First-principles data

Pb₂In₂KCs (space group P4mm, No. 99) by DFT-LDA → volume 34.9 Å^3/atom
AuZrCl₆ (space group P1̄, No. 2) by HSE06+D3(BJ) → volume 24.6 Å^3/atom
Rh₂CoFe₄Mn (space group P4/mmm, No. 123) by r2SCAN meta-GGA → volume 12.7 Å^3/atom
Sr4P2ClBr (space group P2/m) by PET-OMAD-S+D3(BJ) (machine-learned potential) → volume 28.3 Å^3/atom
LiPd6Te (space group Fm-3m) by r2SCAN meta-GGA → volume 15.5 Å^3/atom
WMo₂Nb₂Al (space group Cm, No. 8) by HSEsol → volume 15.8 Å^3/atom
Np₃CeNa₄S₈ (space group R3̄m, No. 166) by r2SCAN meta-GGA → volume 24.3 Å^3/atom
Fe₂Lu₃Ge₇ (space group Cmmm, No. 65) by r2SCAN meta-GGA → volume 17.8 Å^3/atom
NaCsSe (space group P4/nmm, No. 129) by r²SCAN+rVV10 → volume 32.8 Å^3/atom; vs lab value: volume = 33.56 Å³/atom (diffraction)
hexagonal InNi₃, ε_[11̄00] = -0.8%, uniaxial by r2SCAN meta-GGA → volume 12.6 Å^3/atom
plattnerite (PbO₂) by r²SCAN+rVV10 → volume 14.0 Å^3/atom; vs lab value: volume = 13.87 Å³/atom (diffraction)
Ga₃PtY₄ (space group Imm2, No. 44), pressure: 1 GPa by r2SCAN meta-GGA → volume 23.2 Å^3/atom
RbBa2(N3)5 (space group P2/c) by r2SCAN meta-GGA → volume 16.0 Å^3/atom
BiAuPd₆ (space group Fm3̄m, No. 225) by r2SCAN meta-GGA → volume 16.3 Å^3/atom
Al₂La₅Ge (space group I4/mcm, No. 140) by r2SCAN meta-GGA → volume 30.0 Å^3/atom
Pt₃SSe₃Te₂ (space group Cm, No. 8), +2% (001) biaxial strain by rev-vdW-DF2 → volume 22.8 Å^3/atom
Cr₂Ti₂CN₃ (space group Cmm2, No. 35) by r2SCAN meta-GGA → volume 9.3 Å^3/atom
Al₄Cr₃ (space group I4/mmm, No. 139), -2.4% (001) biaxial strain by SCAN → volume 13.0 Å^3/atom
Ni₄Pd₃ (space group Imm2, No. 44), ISPIN = 1 by DFT (PBEsol) → volume 12.3 Å^3/atom
SnIn₂Au₂ (space group Cmcm, No. 63) by r2SCAN meta-GGA → volume 24.4 Å^3/atom
MgGe₂S₂ (space group P3̄m1, No. 164) by r2SCAN meta-GGA → volume 21.5 Å^3/atom
Co₂LuGe₂ (space group I4/mmm, No. 139), ε_[001] = +1.5%, uniaxial by HSE06 hybrid DFT → volume 15.1 Å^3/atom
CdAg₃KC₆N₆ (space group P312, No. 149) by SevenNet-0 (machine-learned potential) → volume 22.0 Å^3/atom
PbBiAsO5 (space group P-1) by SevenNet-0 (machine-learned potential) → volume 17.3 Å^3/atom
CuBeGaSe3 (space group Cm) by r²SCAN+rVV10 → volume 19.9 Å^3/atom
GeBO₃ (space group P2₁/c, No. 14) by HSE06 hybrid DFT → volume 15.5 Å^3/atom
Ru₂Fe₂V₃ (space group R3̄m, No. 166) by r2SCAN meta-GGA → volume 12.9 Å^3/atom
CrTa₂Ba₃O₉ (space group P3̄m1, No. 164), ε_[0001] = +2%, uniaxial by r²SCAN+rVV10 → volume 13.3 Å^3/atom
In₃CuCo₄ (space group P3m1, No. 156) by DFT (PBEsol) → volume 14.5 Å^3/atom
BiSnAg (space group F4̄3m, No. 216) by OFR2 → volume 26.6 Å^3/atom
Ag₃PSe₄ (space group Pmn2₁, No. 31), +3% (001) biaxial strain by PET-OMat-S+D3(BJ) (machine-learned potential) → volume 24.4 Å^3/atom
Nb2Co2SiGe (space group P-4m2), -1.2% uniaxial strain along [001] by HSE06 hybrid DFT → volume 14.5 Å^3/atom